{"compound": "orthorhombic osmium diboride", "space_group": "Pmmn", "system": "(010) plane strained biaxially by +2.4%", "lab value": "unstrained OsB2 (Pmmn): electron–phonon coupling constant 0.5 (by McMillan's formula, inverted McMillan formula)", "method": "GGA-PBEsol", "electron-phonon coupling constant λ": 0.496, "electron mean free path λ (300 K) [nm]": 6.168}
{"compound": "rock-salt scandium monoselenide", "space_group": "Fm-3m", "method": "GGA-PBEsol", "remark": "doubtful", "electron-phonon coupling constant λ": 1.106, "electron mean free path λ (300 K) [nm]": 2.033}
{"compound": "B2 ruthenium aluminide", "system": "under 10 GPa", "method": "GGA-PBEsol", "electron-phonon coupling constant λ": 0.348, "electron mean free path λ (300 K) [nm]": 9.896}
{"compound": "rock-salt scandium monosulfide", "space_group": "Fm-3m", "system": "under 2 GPa", "lab value": "ScS (rocksalt, Fm-3m) at ambient pressure: electron–phonon coupling constant 0.61 (ceramic, by McMillan's formula, specific heat with McMillan formula)", "method": "r²SCAN", "electron-phonon coupling constant λ": 0.922, "electron mean free path λ (300 K) [nm]": 2.710}
{"compound": "face-centered cubic platinum", "lab value": "electron–phonon coupling constant 0.6 (empirical, from tunnelling, Tc and specific heat)", "method": "GGA-PBEsol", "electron-phonon coupling constant λ": 0.547, "electron mean free path λ (300 K) [nm]": 5.815}
{"compound": "C15 LaMg2", "space_group": "Fd-3m", "method": "GGA-PBEsol", "electron-phonon coupling constant λ": 0.711, "electron mean free path λ (300 K) [nm]": 2.729}
{"compound": "body-centered cubic molybdenum", "system": "[001]–[110] shear strain: +1.5%", "lab value": "unstrained Mo (bcc, Im-3m): electron–phonon coupling constant 0.41", "method": "GGA-PBEsol", "electron-phonon coupling constant λ": 0.430, "electron mean free path λ (300 K) [nm]": 12.67}
{"compound": "Ba", "space_group": "Im-3m", "system": "at 1.5 GPa", "method": "GGA-PBEsol", "electron-phonon coupling constant λ": 0.368, "electron mean free path λ (300 K) [nm]": 6.928}
{"compound": "orthorhombic MoPt", "space_group": "Pmma", "system": "under biaxial strain of +2.25% in the (010) plane, other dimensions fixed", "method": "GGA-PBEsol", "electron-phonon coupling constant λ": 0.564, "electron mean free path λ (300 K) [nm]": 4.851}
{"compound": "B1 hafnium mononitride", "system": "under 20 GPa", "method": "GGA-PBEsol", "remark": "doubtful", "electron-phonon coupling constant λ": 0.636}
{"compound": "NaTl-type GaLi", "method": "GGA-PBEsol", "remark": "doubtful", "electron-phonon coupling constant λ": 0.297, "electron mean free path λ (300 K) [nm]": 23.80}
{"compound": "Ta", "space_group": "Im-3m", "system": "at 3 GPa", "lab value": "Ta (Im-3m) at ambient pressure: electron–phonon coupling constant 0.69 (tunnelling)", "method": "r²SCAN", "electron-phonon coupling constant λ": 0.993, "electron mean free path λ (300 K) [nm]": 3.519}